Simulation summary

Calculations on strontium orthotitanate (#123) with DFT-r2SCAN (remark: without LO-TO splitting) yield a top zone-centre optical mode of 690 cm-1. Experiment gives Sr2TiO4 (I4/mmm) a highest zone-centre phonon of 578 cm⁻¹ (powder, Raman).
Calculations on ordered Na<sub>0.5</sub>Li<sub>0.5</sub>HgAs (#164) (temperature: 300, doping: 20) with scattering in proportion to the density of states in r2SCAN with spin-orbit coupling yield a Seebeck coefficient at 300 K and an electron concentration of 10²⁰ cm⁻³ with a scattering rate proportional to the density of states of -60 μV/K and a thermoelectric power for 10²⁰ holes/cm³ at 300 K in the DOS scattering model of -37 μV/K.
Calculations on YNpIr3In (P-3m1) with DFT-r2SCAN yield an energy relative to competing phases of 70 meV per atom and a Fermi-level density of states of 0.54 per eV per atom.
With isotropic Eliashberg theory in PBEsol, we obtain for La2C3 (C2/m) an isotropic Eliashberg T<sub>c</sub> of 4.7 K. As measured, La2C3 (I-43d) has a superconducting temperature of 13.4 K (electrical resistivity).
Calculations on the (103) TbFe2Si2 surface (I4/mmm) (spin-unpolarized) with DFT-r2SCAN yield an E<sub>surf</sub> of 1.94 J m-2.
With DFT-r2SCAN, we obtain for Be<sub>3</sub>ZnSe<sub>4</sub> (#215) a calculated E<sub>g</sub> of 3.17 eV.
With r2SCAN+rVV10, we obtain for the (102) surface of Zn2GeSe4 (I-42m) a depth of the valence band maximum below the vacuum level in semilocal DFT of 6.26 eV and a surface semilocal EA of 4.27 eV.
Calculations on HfTiCN (#123) with DFT-PBEsol yield an a-axis length of 3.112 angstrom, a lattice parameter c of 4.447 angstrom, a mass density of 9.730 g/cm³ and a mean NN distance of 2.200 angstrom.
With r2SCAN, on the structure from r2SCAN+rVV10, we obtain for Ag<sub>2</sub>LiSbS<sub>3</sub> (#9) an ion-clamped dielectric constant from the r2SCAN meta-GGA of 7.16.
With DFT-PBEsol, we obtain for calcite-type gallium borate a lowest zone-centre optic mode frequency (negative when imaginary) of 214.7 cm-1, an average lattice thermal conductivity at 300 K of 16.26 W/mK, a lattice thermal conductivity perpendicular to the c axis at 300 K of 15.99 W/mK, a c-axis phonon thermal conductivity κ<sub>ph</sub> at T = 300 K of 16.80 W/mK and an average lattice thermal conductivity of the isotopically pure crystal at 300 K of 16.52 W/mK.
Calculations on V2O2(OH)3 (Cm) with DFT-r2SCAN yield a mass density of 3.56 g/cm³ and an E<sub>coh</sub> per atom of 4.99 eV per atom. In experiments on V2O2(OH)3 (häggite, C2/m), the density is 3.53 g/cm³ (from X-ray cell).
With DFT-r2SCAN, we obtain for KNbS2 (P63/mmc) a net spin moment of 0.00 Bohr magnetons per atom.
With LAK, we obtain for zinc-blende CdTe (F-43m) an effective mass of electrons of 0.09 m₀. In experiments on it, the electron mass is 0.11 m_e (zincblende, 300 K).
With PBEsol with the coupling to phonons, we obtain for La3Bi (Pm-3m) an electronic specific heat coefficient γ of 21.11 mJ/(mol K²).
With DFT-PBE, we obtain for hafnium nitride (#194) (-2% isotropic strain within the (0001) plane) an average volume per atom of 11.3 Å3/atom. As measured, unstrained HfN (Fm-3m) has a volume of 11.53 Å³/atom (diffraction).
Calculations on Nb<sub>2</sub>TiC<sub>3</sub> (#164) with DFT-PBEsol yield a ΔE<sub>f</sub> of -0.75 eV per atom.